Computed values

r2SCAN+U run on F₆HgNi in R3̄ finished: cell volume per atom = 12.6 Å³ per atom
r2SCAN+rVV10 run on Mg₃TeZn in R3m finished: cell volume per atom = 23.2 Å³ per atom
PBEsol run on half-Heusler GeNiTi (remark: without LO-TO splitting) finished: maximum zone-center phonon frequency (no LO-TO splitting) = 289 cm⁻¹
PBEsol run on LaPRh in P6̄m2 finished: logarithmic average phonon frequency ω_log = 10.5 meV, intrinsic London penetration depth = 69 nm, intrinsic coherence length ξ0 = 22 nm, relative spread of the superconducting gap Δk across the Fermi surface = 36 %, λep⟨(ħω)²⟩ = 257 meV²
PBE run on LaB6 in Pm-3m finished: density = 4.72 g/cm³, cohesive energy per atom = 6.52 eV atom⁻¹, total DOS at the Fermi energy = 0.12 per eV per atom; vs experimental value: density = 4.76 g/cm³ (cubic, 298 K), cohesive energy = 6.249 eV per atom (atomisation enthalpy at 298 K, laser-induced fluorescence)
PBEsol, quasi-harmonic to first order run on GaKO₅Te in P1̄ finished: average linear thermal expansion coefficient at room temperature (PBEsol) = 14.2 ppm/K, PBEsol mean coefficient of linear thermal expansion (CLTE) between 300 and 1000 K = 15.6 ppm/K, mode-averaged Grüneisen parameter at room temperature calculated with the PBEsol functional = 1.00
PBE run on SrBr₂ (strontium bromide) in Pnma finished: a = 11.52 Å, length of lattice vector b = 4.803 Å, unit-cell parameter c = 7.868 Å; vs experimental value: a = 11.42, b = 4.3, c = 9.2 Å (diffraction, on the paper's own axes)
r2SCAN+rVV10 with independent particles and HSE06's gap, at long wavelengths run on BiF₅Tl₂ in Amm2, gap: HSE06, wavelength: 589, thickness: 500 finished: independent-particle refractive index in the long-wavelength limit = 1.91, long-wavelength birefringence in the independent-particle approximation = 0.142
r2SCAN+rVV10 run on Al₄BiSe₅ in P1 finished: density = 4.55 g/cm³, cohesive energy per atom = 3.89 eV atom⁻¹
PBEsol run on Mg8SiGe3 in Pm-3m finished: transverse elastic wave velocity in the polycrystal = 3.874 km/s, elastic-constant Debye temperature TD = 458.2 K
r²SCAN run on Co₃GaGd₂ in R3̄m finished: E_form = -0.12 eV atom⁻¹
r²SCAN run on CaN₄Pa₂ in Pnma finished: ε_inf = 8.34, min ω_opt(Γ) = 51 cm⁻¹, frequency of the highest optical mode at the Γ point (LO–TO splitting included) = 713 cm⁻¹
r²SCAN run on CaIn₂Sn in P4/mmm finished: density = 6.19 g/cm³, decomposition energy ΔEd (compound minus competing phases) = 39 meV atom⁻¹, cohesive energy per atom = 2.94 eV atom⁻¹, total DOS at the Fermi energy = 0.44 per eV per atom
r²SCAN run on HfK₈O₁₂Ti₃ in Amm2 finished: net magnetic moment μ = 0.00 μB per atom
HSE06+D3 run on Ga₂Se₂Te in I4₁md finished: theoretical bandgap = 2.42 eV
r2SCAN+rVV10 run on KPdRbTe₂ in Pmmn finished: net magnetic moment μ = 0.00 μB per atom